Computed values

ZrSnS2Se2, sheet
functional: DFT-PBEsol
remark: doubtful
work function: 6.1 eV

orthorhombic LiYC2N4 [Pbcn]
functional: DFT-r2SCAN
electron effective mass m_n* (density of states): 2.7 m_e
conduction-band effective DOS at 300 K: 1.1e+20 cm^-3
energy difference between the first and second conduction bands: 0.00 eV
hole effective mass m_h*: 1.9 m_e
density of states effective mass of holes: 2.4 m_e
effective density of states in the valence band at 300 K: 9.3e+19 cm^-3

NaBeB3O6 [Pna21]
functional: DFT-HSE06
calculated band gap: 7.2 eV

PuBr3-type AmBr3
functional: r²SCAN+rVV10
calculated VBM-to-CBM gap of the insulating spin channel: 3.29 eV

tetragonal Pd6VTe [P4/mmm]
functional: DFT-r2SCAN
partial DOS of V 3d states at E_F per eV and V atom: 1.55
partial DOS of Pd 4d states at E_F per eV and Pd atom: 0.48
partial DOS of Te 5s states at E_F per eV and Te atom: 0.032
partial DOS of Te 5p states at E_F per eV and Te atom: 0.96

BiS2 [C2/m]
functional: HSE06+D3(BJ)
atomic volume: 22 Å^3/atom

hexagonal SrH2 [P63/mmc], mobile holes (h⁺)
functional: HSE06+SOC
absolute Seebeck coefficient S(T = 300 K) at doping level N = 1e+18 cm⁻³: 418 μV/K
absolute Seebeck coefficient S(T = 300 K) at doping level N = 1e+19 cm⁻³: 225 μV/K
absolute Seebeck coefficient S(T = 300 K) at doping level N = 1e+20 cm⁻³: 69 μV/K

YMoF6 [R-3]
functional: r²SCAN+U
formation enthalpy: -3.6 eV per atom

triclinic C12H28O4P2S4 [P-1]
functional: r²SCAN+rVV10
minimum C–H interatomic distance: 1.09 angstrom
minimum C–O interatomic distance: 1.47 angstrom
minimum P–O interatomic distance: 1.57 angstrom
minimum P–S interatomic distance: 1.93 angstrom

corundum-type V2O3
functional: DFT-PBEsol
atomic volume: 9 Å^3/atom
experiment: volume 9.86 Å³/atom (diffraction)

Ruddlesden–Popper La4Co3O10 [P21/c], (010) surface, ending in half a plane of O over O, pattern: 1 of 2 that end so
functional: DFT-r2SCAN
tensile surface stress τ averaged over in-plane directions: 1.8 N/m

Cs4(CN)I3 [Cm]
functional: DFT-HSE06
calculated min. direct gap: 4.95 eV

hexagonal PF5 [P63/mmc], under 1.5 GPa
functional: vdW-DF2
remark: doubtful: the differences between the cells may be largely numerical noise or rounding
lowest zone-centre optic mode frequency (negative when imaginary): 60.38 cm⁻¹

orthorhombic NiCo2FeB2 [Fmm2]
functional: DFT-PBEsol
electronic density of states near the Fermi level (within about 0.4 eV): 0.972 states/eV per atom
DOS spin polarization near E_F: -46.56 %
highest spin moment of any atom: 1.852 μB

film of Hf2Ge(101) on GaP(110)
functional: r²SCAN+rVV10
minimum distance across the interface d_min: 2.43 angstrom
interfacial dipole shift: -1.14 eV

orthorhombic AlScN2 [Pmc21]
functional: DFT-r2SCAN
largest linear electro-optic coefficient: 2.04 pm/V
largest product of the cubed refractive index and the Pockels coefficient: 25.3 pm/V
maximum n³r/ε with ε along the applied field: 1.71 pm/V